1. HfPtS2Se2 [P3m1]: DSH+SOC computed widest gap near the Fermi level 0.910 eV, computed gap between filled and empty levels 0.910 eV
2. C5H2AgN5 [#33]: r2SCAN+rVV10 electron mass (along c) 2.1 m_e, electron mass (along a) 18 m_e, electron mass (along b) 36 m_e
3. C10H15NO3 [#4]: r2SCAN+rVV10 mean electron effective mass 4.60 m_e
4. MgGa2SnN4 [#121]: DFT (r2SCAN) (remark: without LO-TO splitting) highest zone-center phonon frequency 668 cm-1
5. Er2Fe12P7 [#6]: DFT (r2SCAN) formation energy -0.57 eV/atom
6. (100)-oriented Cu2CdGeSe2S2 surface [#5]: DFT (r2SCAN) surface ionization energy 5.03 eV
7. chalcopyrite MgGeSb2: r2SCAN + spin-orbit coupling (remark: The undoped crystal's own electrons and holes change the coefficient by 10 μV/K or more up to 10¹⁸ per cm³ at 600 K and up to 10¹⁹ at 900 K, and the second set's often at heavier doping and lower temperature too. Those values hang on the gap, and on giving electrons and holes the same relaxation time. r2SCAN usually makes a gap too narrow. HSE06 gives these bands a gap of 0.87 eV) undoped Seebeck coefficient (600 K) -74 μV/K, undoped Seebeck coefficient (900 K) -51 μV/K
8. Mo2(PO4)(P2O7) [C2]: hybrid DFT (HSE06) sizes of the largest moments within atomic spheres (Mo) 1.64 μB
9. Cs3Fe2Cl9 [#164]: r2SCAN+U+rVV10 shifted to the HSE06 gap refractive index at 589 nm (across c) 2.02, refractive index at 589 nm (along c) 1.99
10. CaThGa3 [#63]: DFT (r2SCAN) nearest neighbours (Ga–Ga) 2.45 Å, nearest neighbours (Ca–Ga) 3.10 Å, nearest neighbours (Th–Ga) 3.25 Å
11. HfZr2TiS8 [C222]: CAM-B3LYP computed band gap 3.47 eV
12. lead hydroxyiodide [#62]: r2SCAN, without spin-orbit coupling, over all directions mean electron effective mass 0.66 m_e
13. monolayer GaSe stacked on monolayer MgAl2S4: r2SCAN+rVV10 with HSE06 band edges electron barrier from the lower sheet into the upper -0.422 eV
14. Cu2As/Ge(111) interface: r2SCAN with HSE06 band edges (remark: this method failed its lab check) electron barrier 0.46 eV, hole barrier 0.20 eV
15. Sc3ZrCo8 [R3m], Cd substituting for Sc (next to 12 Co, 1 Sc and 3 Zr), 1 in 9: DFT (PBEsol) substitution energy 1.38 eV
16. Cu2AuZn3 [#65]: DFT (r2SCAN) permittivity at 633 nm (ε1) -12, permittivity at 633 nm (ε2) 9.3
17. CdCl2-type nickel chloride: revTPSS (remark: it relaxed far from the starting structure) volume 25.0 Å³/atom; vs lab value: volume 20.31 Å³/atom (diffraction)
18. Sc2Au2CuAg [I4/mmm]: hybrid DFT (HSE06) density of states within about 0.4 eV of the Fermi level 0.287 states/eV per atom, highest zone-centre vibration of the computed cell 246.3 cm⁻¹
19. K2MnAuS4 [#70]: r2SCAN+rVV10 states at Fermi level with spin-orbit coupling 0.10 per eV per atom
20. Fe6SnSi [#123]: DFT (r2SCAN) formation energy -0.03 eV/atom
21. yttrium niobate [#13], at a temperature of 300 K: DFT (r2SCAN) frequency below which heat is carried in 100 nm grains (50%) 105 cm-1, frequency below which heat is carried in 100 nm grains (90%) 337 cm-1
22. FrAu2CuS2 [#12]: TASK mean electron effective mass 0.37 m_e
23. monoclinic gallium oxide, v_Ga-v_O complex: DFT (r2SCAN) (remark: v_Ga–v_O can rearrange into a lower defect) metastable transition level above valence band (+1/0) 0.21 eV
24. Ba2MnSe3 [Pnma], at 300 K: r2SCAN+rVV10 lattice thermal conductivity within one 100 nm grain (a) 1.2 W/(m K), lattice thermal conductivity within one 100 nm grain (b) 2.1 W/(m K), lattice thermal conductivity within one 100 nm grain (c) 1.0 W/(m K)